First-principles data

With r2SCAN, we obtain for Zn3CrZr4 [P4/mmm] a bulk modulus B_0 of 107 GPa.
Calculations on AlBaSiH [P3m1] with r2SCAN yield a bulk modulus B_0 of 53 GPa.
With r2SCAN+U, we obtain for VTaO4 [I41md] a bulk modulus B_0 of 231 GPa.
Calculations on zinc-blende magnesium selenide [F-43m] with r2SCAN+rVV10 yield a bulk modulus B_0 of 51 GPa. In experiments on MgSe (Fm-3m), the bulk modulus is 62.8 GPa (powder, energy-dispersive X-ray diffraction under pressure).
Calculations on Zr2GeTe [P63/mmc] with r2SCAN yield a bulk modulus B_0 of 103 GPa.
With r2SCAN, we obtain for WLa2BaO7 [P21/c] a bulk modulus B_0 of 104 GPa.
Calculations on K3Sb [P63/mmc] with r2SCAN+rVV10 yield a bulk modulus B_0 of 14 GPa.
With r2SCAN, we obtain for LaNi2B2 [C2/c] a bulk modulus B_0 of 153 GPa.